Simulation summary

crystal	space group	system	method	remark	result	measured
In₂Ga₅P₆Sb	R3m	(0001) plane strained biaxially by +2.25%	evGW0@r2SCAN	-	computed direct gap E_g,dir 0.871 eV	-
Y₂Ir₂Ga	Immm	-	r2SCAN	-	V/N 20.1 Å³/atom	-
La₃RuIn	P2₁/m	-	r2SCAN	-	DOS at E_F 0.71 per eV per atom	-
Zr₂Fe₂GeSiC	Cm	-	r2SCAN	-	magnetization M 0.00 μB per atom	-
Ta₂O₅	Pmmn	Ce_Ta center, with 12.5% cerium	PBEsol+U	doubtful: the moment doesn't fit the electron count, so bands are partly filled on this k-mesh	computed largest E_g near the Fermi energy 1.918 eV; computed highest occupied to lowest unoccupied eigenvalue gap 0.000 eV	undoped Ta2O5 (Amm2): band gap 4.0 eV (powder, diffuse reflectance)
YZrRh2	P4/mmm	-	r2SCAN	-	DOS at E_F 0.69 per eV per atom	-
Ti₆PdGaN₂	Fm3̄m	-	r2SCAN	-	wavelength of the reflectance dip 420 nm; reflectance R(λ_dip) 37 %	-
Mn₃Fe₂	P4₁32	-	r2SCAN	-	main component V_zz of the EFG tensor at Mn 5.62 ×10²¹ V/m²; Mn-site field-gradient asymmetry parameter 0.26; abs(C_Q) for Mn 44.8 MHz; highest ν_NQR(Mn) 13.3 MHz; main component V_zz of the EFG tensor at Fe 3.13 ×10²¹ V/m²; Fe-site field-gradient asymmetry parameter 0.64	-
Pd₂AuAl₂	P4/mbm	-	r2SCAN	-	ε_2^inter(3 eV) 12; ε_2^inter(5 eV) 5.2	-
La₃Pd₂ZnIn₃	P6̄2m	-	r2SCAN	-	shear elastic modulus 33.7 GPa; tensile modulus 87.8 GPa; transverse contraction ratio 0.30; ρ 7.88 g/cc; bulk modulus −V(∂P/∂V) 73.5 GPa; universal anisotropic index 0.25	-
Mg₆IrPt₅	P2/m	-	r2SCAN	-	DOS at the Fermi level (SOC included) 0.23 per eV per atom; binding energy per atom relative to free atoms (SOC included) 4.30 eV/atom	-
MnCoAl₂	P4/mmm	-	r2SCAN	-	ΔE_f -0.37 eV/atom	-
Ca₁₆Si₁₇N₃₄	F4̄3m	vacancy-mediated Ca self-diffusion, path: the easiest	r2SCAN on a learned potential's paths	-	barrier height for migration 2.06 eV	-
Ba₆Te₃SeS₂	C2/m	K_Ba center, 8j, frac. coords. 0.25 0.33 0.73	r2SCAN+rVV10 with HSE06 band edges	further charges may be stable	zero-phonon transition energy for electron capture by the q = 0 defect 1.93 eV; Franck-Condon shift d_FC for capture of an electron by a center of charge 0 0.32 eV; average vibrational quantum for electron capture by a centre of charge 0 15 meV; lower bound on the Huang–Rhys factor S for electron capture in charge state 0 21.4; classical barrier height E_b for radiationless electron capture at defect charge 0 2.03 eV; PL peak position for radiative electron capture by the 0 charge state 1.61 eV	-
BN	F-43m	C on B's site next to a vacancy of N	r2SCAN	C_B–v_N can rearrange into a lower defect; v_N can rearrange into a lower defect	E_bind (energy cost of separating the pair) for C_B• + V_N• ⇌ (C_B–V_N)•• 0.02 eV; E_bind (energy cost of separating the pair) for C_B• + V_N× ⇌ (C_B–V_N)• 2.04 eV; E_bind (energy cost of separating the pair) for C_B• + V_N′ ⇌ (C_B–V_N)× 2.97 eV	-
MgSnF₆	Fm3̄m	-	PBEsol	-	computed direct gap E_g,dir 4.920 eV	-